First-principles data

Compound; Symmetry; Case; Functional; Remark; Result; measured
Tl7V2O10; P3; -; r2SCAN; -; "density 6.61 g/cm³; energy above competing phases 140 meV/atom; cohesive energy 4.15 eV/atom; states at Fermi level 0.34 per eV per atom"; -
NaFeAs; P4/nmm; -; r2SCAN; -; "density 4.51 g/cm³; energy above competing phases -63 meV/atom; cohesive energy 3.28 eV/atom"; -
OsAs2; Pnnm; with the lattice vectors of FeAs2; PBE; doubtful; hole mass (harmonic mean over directions) 1.302 m_e; -
BaSrTi2O6; P4/mmm; +0.75% uniaxial strain parallel to [001]; PBE; -; "lowest optical phonon at the zone centre (negative if imaginary) -215.4 cm⁻¹; mean electronic relative permittivity 6.552; long-wavelength refractive index (mean over directions) 2.560"; Ba0.5Sr0.5TiO3 (alloy, Pm-3m): electronic permittivity 5.72 (298 K, square of refractive index, film deposited at 40% OMR, refractive index squared), refractive index 2.45 (film, at 470 nm, 298 K)
Cs2Np2O7; I4/mmm; -; r2SCAN; -; "density 6.69 g/cm³; cohesive energy 5.49 eV/atom"; -
HfZrCSi; P4/mmm; -; PBEsol; -; "elastic constant C13 59.18 GPa; elastic constant C33 356.6 GPa; elastic constant C44 65.95 GPa; Drude plasma energy (mean over directions) 2.993 eV; Drude plasma energy (in the basal plane) 3.149 eV; Drude plasma energy (along c) 2.652 eV"; -
CaCo2Zn3; P6/mmm; -; PBE; -; "largest atomic moment 1.00 μB; magnetisation 0.00 T; size of the spin polarisation at Fermi level 0.0 %; lead of parallel spins over the best other order -20 meV per magnetic atom"; -
Tl2HgGeSe4; I-42m; -; r2SCAN+rVV10; -; energy of formation -0.40 eV/atom; -
K6VBiTe3; P6_3mc; -; r2SCAN; -; theoretical band gap 0.76 eV; -
GeTe; Pnma; -; HSE06; -; theoretical least direct gap 0.84 eV; -
half-Heusler TiPdGe; -; -; GW (G0W0 from PBE); -; theoretical band gap 0.82 eV; -
Ti2CuAl; P4/mmm; -; PET-OMat-S (machine-learned potential); -; "shear modulus (Hill average) 48.41 GPa; Young's modulus (Hill average) 127.4 GPa; elastic constant C11 150.6 GPa; elastic constant C12 92.89 GPa; elastic constant C13 100.8 GPa; elastic constant C33 146.6 GPa"; -
LuZrO3Cl; P4/nmm; -; r2SCAN, of the electrons alone, at long wavelengths; -; "birefringence 0.113; refractive index 2.100"; -
GaPO4; C2; gap: HSE06, wavelength: 589, thickness: 500; an independent-particle absorption spectrum (r2SCAN, shifted to HSE06's gap); -; "theoretical height of the onset of absorption above the band gap 0.85 eV; spread of the onset of absorption between polarisations 0.13 eV; absorption coefficient at 589 nm 0.00 per μm; limiting solar efficiency of a film 500 nm thick 0.0 %; refractive index at 589 nm 1.47; birefringence at 589 nm 0.007"; GaPO4 (quartz type, P3121): refractive index 1.603 (at 589 nm)
CuBr2; -; neutral Cu vacancy in a sheet, 36 atoms per supercell; PBE+D3(BJ); doubtful: the cells may be in different spin or electronic states, so their differences needn't come from the stated change; work function 5.82 eV; -
TiAgAl2; I-4m2; -; r2SCAN; -; "elastic constant C13 80.66 GPa; elastic constant C33 166.0 GPa; elastic constant C44 53.20 GPa; Drude plasma energy (mean over directions) 4.846 eV; Drude plasma energy (in the basal plane) 4.388 eV; Drude plasma energy (along c) 5.651 eV"; -
SiZr3O8; Pmm2; -; PBE; -; "density 5.271 g/cm³; mean distance to the nearest neighbour 1.907 Å; lattice constant a 3.466 Å; lattice constant b 7.146 Å; lattice constant c 5.465 Å; mean distance from the Si site to its 4 nearest neighbours 1.782 Å"; -
AlB2-type ZrB2; -; 5 GPa; RPBE; -; volume 10.2 Å³/atom; ZrB2 (P6/mmm) at ambient pressure: volume 10.18 Å³/atom (diffraction)
HgZnSe2; P3m1; -; PBE; -; theoretical band gap 0.00 eV; -
MnFe3N; Pm-3m; -; r2SCAN; -; theoretical band gap 0.00 eV; -
Sc2InN3; I4/mmm; -2.4% uniaxial strain along [001]; PBEsol; -; volume 11.5 Å³/atom; -
Ga4P3N; P-43m; -; PET-OMAD-S (machine-learned potential); -; "shear modulus (Hill average) 55.71 GPa; Young's modulus (Hill average) 139.8 GPa; highest zone-centre vibration of the computed cell 468.9 cm⁻¹; energy of mixing from GaP and GaN in the F-43m structure 132.5 meV/atom; Poisson's ratio (Hill average) 0.255; Vickers hardness (empirical estimate) 8.411 GPa"; -
La2TiO5; I4mm; -; r2SCAN; -; "density 5.78 g/cm³; cohesive energy 6.92 eV/atom"; La2TiO5 (Pnma): density 5500 kg/m³
Ba2NiSi; Pbcm; -; r2SCAN; -; volume 28.0 Å³/atom; -